DFT results

Measurements on Ca(BrO3)2 (phase not stated) find a formation enthalpy of -171.8 kcal/mol. Within r2SCAN, Ca(BrO3)2 in Fdd2 is found to have a heat of formation of -0.69 eV atom⁻¹. Measurements on SiO2 (P3121) find a volume of 12.56 Å³/atom (diffraction). silica sodalite (silicon dioxide) was studied in PBE, where its V/N equals 20.3 Å³/atom. Within r2SCAN+rVV10, ordered GaSe$_{0.25}$S$_{0.75}$ in P3m1, no. 156 is found to have a magnetization M of 0.00 μ_B/atom. Li3 Lu1 P2 in P$\bar{3}$m1, no. 164 was studied in r2SCAN, where its magnetization M equals 0.00 μ_B/atom.